Simulation summary

silicon-I, Si–Al defect pair (Si_{i}–Al_{Si}) by HSE06 (remark: Al_Si–Si_i(+1) has rearranged away from the named sites; shallow levels aren't counted) → lower limit of the stable charge-state range 1 e
LaZn2PN4 [No. 121], for T = 300 K by r2SCAN → single-grain lattice thermal conductivity κl (a axis, 100 nm grain) 5.3 W/m-K, intragrain lattice thermal conductivity along b for a grain size of 100 nm 5.3 W/m-K, lattice thermal conductivity κL of an individual 100 nm crystallite along the c axis 3.8 W/m-K
Y4Si2O7S3 [No. 141] by PBEsol ΔSCF, scaled to measurement → estimated E_abs (Ce³⁺, lowest 4f→5d) 3.59 eV
L12 CrPt3 by AM05 → total magnetic moment per atom 0.66 μB per atom; vs observed: saturation moment per atom = 0.63 μB (spontaneous magnetization)
Cr3Co2Ga2 [No. 160] by r2SCAN → Cr 3d contribution to N(EF) in states per eV per Cr atom 0.42, Co 3d contribution to N(EF) in states per eV per Co atom 0.47, Ga 4s contribution to N(EF) in states per eV per Ga atom 0.033, Ga 4p contribution to N(EF) in states per eV per Ga atom 0.10
Ca5Au6Si4 [No. 8] by r2SCAN → resistivity–mean free path product along the worst axis 124 ×10⁻¹⁶ Ω m²
CaMn3P2 [No. 12] by r2SCAN → total magnetic moment per atom 0.00 μB per atom
C14H12Br2N8O4Pd [No. 2] by r²SCAN+rVV10 shifted to the HSE06 gap → zero-frequency electronic refractive index 1.87, ε_inf 3.48, n at 589 nm 1.93, Δn(λ → ∞) 0.302, birefringence value (Δn) at λ = 589 nm 0.332, photon energy at which the direct absorption coefficient reaches 1 μm⁻¹ 2.75 eV
K5AgO2Te [P4/mmm] by r²SCAN+rVV10 → me* in the ab plane 1.1 m_e, me*[001] 1.6 m_e
Hf5In [P4/mmm] by PET-MAD-S 1.6 (machine-learned potential) → lowest q = 0 optical phonon frequency ν_opt (minus sign if imaginary) 70.13 1/cm
Li3HTeO5 [P-1], (001) surface by r2SCAN → surface energy γ 0.58 J/m2
P-6m2 TaN(10-10) on Ia-3 Dy2O3(110) by r²SCAN+rVV10 (remark: this method failed a lab check: work of separation) → separation work 1.42 J/m2
Ba2NiRh3Sn4 [P-4m2] by r2SCAN → optical dielectric constant (real part, 633 nm) -6.2, dielectric loss factor ε″ at 633 nm wavelength 13
body-centered cubic thallium by r2SCAN → imaginary part of the interband dielectric function at 3 eV 5.1, imaginary part of the interband dielectric function at 5 eV 3.0
Na2CaSnSTe3 [No. 8] by PBEsol → cell volume per atom 36.2 Å³/atom
KDy2Cl7 [P21/c], at 300 K by r²SCAN+rVV10 → frequency below which phonons contribute 50% of κL in 100 nm grains 32 1/cm, frequency below which phonons contribute 90% of κL in 100 nm grains 120 1/cm